Boltzmann equation in r2SCAN+rVV10 predicts that Hg2SiTe4 in I-4, no. 82 has a relative coherence contribution to the lattice thermal conductivity at 300 K (BTE, r2SCAN) of 4.82 %, a max/min LTC anisotropy at 300 K (DFT-r2SCAN + BTE) of 1.47, a κ_lat along the lowest-conductivity axis (T = 300 K, BTE, r²SCAN) of 0.88 W/(m·K), a mean fractional phonon linewidth at T = 300 K from r²SCAN Boltzmann transport calculations of 3.07 % and a direction-averaged lattice thermal conductivity κ_L at 300 K from dispersion-corrected r2SCAN of 1.16 W/(m·K).

Boltzmann equation in r2SCAN gives Ba2AgScO4 in P4/mmm, no. 123 a relative coherence contribution to the lattice thermal conductivity at 300 K (BTE, r2SCAN) of 7.59 %, a max/min LTC anisotropy at 300 K (DFT-r2SCAN + BTE) of 1.50, a κ_lat along the lowest-conductivity axis (T = 300 K, BTE, r²SCAN) of 2.53 W/(m·K), a mean fractional phonon linewidth at T = 300 K from r²SCAN Boltzmann transport calculations of 4.75 % and a κ_l,avg (300 K, phonon BTE, r2SCAN) of 3.38 W/(m·K).

Boltzmann equation in r2SCAN gives CuBe2GaS4 in I-42m, no. 121 a relative coherence contribution to the lattice thermal conductivity at 300 K (BTE, r2SCAN) of 0.74 %, a max/min LTC anisotropy at 300 K (DFT-r2SCAN + BTE) of 1.21, a κ_lat along the lowest-conductivity axis (T = 300 K, BTE, r²SCAN) of 17.55 W/(m·K), a mean fractional phonon linewidth at T = 300 K from r²SCAN Boltzmann transport calculations of 0.78 % and an average lattice thermal conductivity at 300 K (r2SCAN) of 20.0 W/(m·K).

Boltzmann equation in r2SCAN+rVV10 gives CrSCl in Pmmn a relative coherence contribution to the lattice thermal conductivity at 300 K (BTE, r2SCAN) of 0.51 % and a mean fractional phonon linewidth ⟨Γ/ω⟩ at T = 300 K from vdW-corrected r²SCAN of 0.6 %.

Boltzmann equation in r2SCAN gives La2AlTe in Cmcm a relative coherence contribution to the lattice thermal conductivity at 300 K (BTE, r2SCAN) of 1.00 % and a mean fractional phonon linewidth at T = 300 K from r²SCAN Boltzmann transport calculations of 1.00 %.

Boltzmann equation in r2SCAN+rVV10 predicts that HgCd2Se2S in Cmc2_1, no. 36 has a relative coherence contribution to the lattice thermal conductivity at 300 K (BTE, r2SCAN) of 11.23 %, a max/min LTC anisotropy at 300 K (DFT-r2SCAN + BTE) of 1.35, a κ_lat along the lowest-conductivity axis (T = 300 K, BTE, r²SCAN) of 0.80 W/(m·K), a mean fractional phonon linewidth at T = 300 K from r²SCAN Boltzmann transport calculations of 3.63 % and a κ_l,avg (300 K, phonon BTE, r2SCAN) of 0.95 W/(m·K).

Boltzmann equation in r2SCAN gives Hg2Ge2AsP3 in C2, no. 5 a relative coherence contribution to the lattice thermal conductivity at 300 K (BTE, r2SCAN) of 2.91 % and a mean relative phonon linewidth at 300 K (r2SCAN) of 1.5 %.

Boltzmann equation in r2SCAN+rVV10 predicts that ordered Mg0.75Cd0.25Sb2 in C222, no. 21 has a relative coherence contribution to the lattice thermal conductivity at 300 K (BTE, r2SCAN) of 3.29 %, a max/min LTC anisotropy at 300 K (DFT-r2SCAN + BTE) of 1.86, a κ_lat along the lowest-conductivity axis (T = 300 K, BTE, r²SCAN) of 1.56 W/(m·K), a mean fractional phonon linewidth at T = 300 K from r²SCAN Boltzmann transport calculations of 1.37 % and a κ_l,avg (300 K, phonon BTE, r2SCAN) of 2.31 W/(m·K).

Boltzmann equation in r2SCAN+rVV10 predicts that spinel cadmium thioindate has a relative coherence contribution to the lattice thermal conductivity at 300 K (BTE, r2SCAN) of 6.77 %, a max/min LTC anisotropy at 300 K (DFT-r2SCAN + BTE) of 1.00, a κ_lat along the lowest-conductivity axis (T = 300 K, BTE, r²SCAN) of 6.14 W/(m·K), a mean fractional phonon linewidth at T = 300 K from r²SCAN Boltzmann transport calculations of 2.24 % and a direction-averaged lattice thermal conductivity κ_L at 300 K from dispersion-corrected r2SCAN of 6.14 W/(m·K).

Boltzmann equation in r2SCAN predicts that wurtsalt ZnZrN2 has a relative coherence contribution to the lattice thermal conductivity at 300 K (BTE, r2SCAN) of 2.97 %, a max/min LTC anisotropy at 300 K (DFT-r2SCAN + BTE) of 1.11, a κ_lat along the lowest-conductivity axis (T = 300 K, BTE, r²SCAN) of 7.46 W/(m·K), a mean fractional phonon linewidth at T = 300 K from r²SCAN Boltzmann transport calculations of 3.40 % and a κ_l,avg (300 K, phonon BTE, r2SCAN) of 8.02 W/(m·K).

Boltzmann equation in r2SCAN gives PbTi2O6 in C2/m a relative coherence contribution to the lattice thermal conductivity at 300 K (BTE, r2SCAN) of 8.77 %, a max/min LTC anisotropy at 300 K (DFT-r2SCAN + BTE) of 1.49, a κ_lat along the lowest-conductivity axis (T = 300 K, BTE, r²SCAN) of 4.81 W/(m·K), a mean relative phonon linewidth at 300 K (r2SCAN) of 3.1 % and an average lattice thermal conductivity at 300 K (r2SCAN) of 5.72 W/(m·K).

Boltzmann equation in r2SCAN predicts that Pb2PtO6 in Pnnm, no. 58 has a relative coherence contribution to the lattice thermal conductivity at 300 K (BTE, r2SCAN) of 2.00 %, a max/min LTC anisotropy at 300 K (DFT-r2SCAN + BTE) of 2.63, a κ_lat along the lowest-conductivity axis (T = 300 K, BTE, r²SCAN) of 5.69 W/(m·K), a mean fractional phonon linewidth at T = 300 K from r²SCAN Boltzmann transport calculations of 2.00 % and an average lattice thermal conductivity at 300 K (r2SCAN) of 9.8 W/(m·K).

Boltzmann equation in r2SCAN gives CaGa10O16 in R3m, no. 160 a relative coherence contribution to the lattice thermal conductivity at 300 K (BTE, r2SCAN) of 17.67 %, a max/min LTC anisotropy at 300 K (DFT-r2SCAN + BTE) of 1.40, a κ_lat along the lowest-conductivity axis (T = 300 K, BTE, r²SCAN) of 3.97 W/(m·K), a mean fractional phonon linewidth at T = 300 K from r²SCAN Boltzmann transport calculations of 2.72 % and an average lattice thermal conductivity at 300 K (r2SCAN) of 4.5 W/(m·K).

Boltzmann equation in r2SCAN+rVV10 predicts that aluminium monosulfide in P6_3/mmc, no. 194 has a relative coherence contribution to the lattice thermal conductivity at 300 K (BTE, r2SCAN) of 0.00 %, a max/min LTC anisotropy at 300 K (DFT-r2SCAN + BTE) of 19.04, a κ_lat along the lowest-conductivity axis (T = 300 K, BTE, r²SCAN) of 3.04 W/(m·K), a mean fractional phonon linewidth at T = 300 K from r²SCAN Boltzmann transport calculations of 0.60 % and a κ_l,avg (300 K, phonon BTE, r2SCAN) of 39.54 W/(m·K).

Boltzmann equation in r2SCAN gives Sc2O2Se in P63/mmc a relative coherence contribution to the lattice thermal conductivity at 300 K (BTE, r2SCAN) of 1.77 %, a max/min LTC anisotropy at 300 K (DFT-r2SCAN + BTE) of 1.06, a κ_lat along the lowest-conductivity axis (T = 300 K, BTE, r²SCAN) of 12.74 W/(m·K), a mean relative phonon linewidth at 300 K (r2SCAN) of 1.3 % and a κ_l,avg (300 K, phonon BTE, r2SCAN) of 13.23 W/(m·K).

Boltzmann equation in r2SCAN predicts that trimagnesium dibismuthide in P4_2/nmc, no. 137 has a relative coherence contribution to the lattice thermal conductivity at 300 K (BTE, r2SCAN) of 4.54 %, a max/min LTC anisotropy at 300 K (DFT-r2SCAN + BTE) of 2.83, a κ_lat along the lowest-conductivity axis (T = 300 K, BTE, r²SCAN) of 1.10 W/(m·K), a mean fractional phonon linewidth at T = 300 K from r²SCAN Boltzmann transport calculations of 2.30 % and a κ_l,avg (300 K, phonon BTE, r2SCAN) of 2.44 W/(m·K). In the lab, Mg3Bi2 (P-3m1) shows a thermal conductivity of 2.36 W/(m K) (in the basal plane, 300 K, less the electrons' part, PPMS thermal transport).